Computed values

Q: What does r2SCAN meta-GGA give for Ti4AuGeC2 [P-6m2, No. 187] (remark: metallic, and in good metals electrons carry most of the heat)?
A: The B/G is 1.95, the speed of sound (longitudinal) is 6.20 km s⁻¹, the shear-wave speed cs is 3.42 km s⁻¹, the Debye velocity is 3.81 km s⁻¹, the TD is 476 K and the lower limit of lattice thermal conductivity is 1.3 W m⁻¹ K⁻¹.

Task: estimate the HSE06 hybrid DFT result for rock-salt CaO(210) (outermost layer a half-occupied layer of CaO, subsurface CaO, from the bulk band edges).
Answer: surface electron affinity χ -0.31 eV
In the lab, CaO (Fm-3m) shows a surface electron affinity of 1 eV.

Task: estimate the r2SCAN+rVV10 result for CrSiTe3 [R-3, No. 148].
Answer: B0 31 GPa
Measurements on it find a bulk modulus of 37 GPa.

Q: What does r2SCAN meta-GGA give for Ag6AuGe [Amm2, No. 38]?
A: The formation energy per atom is 0.04 eV/atom.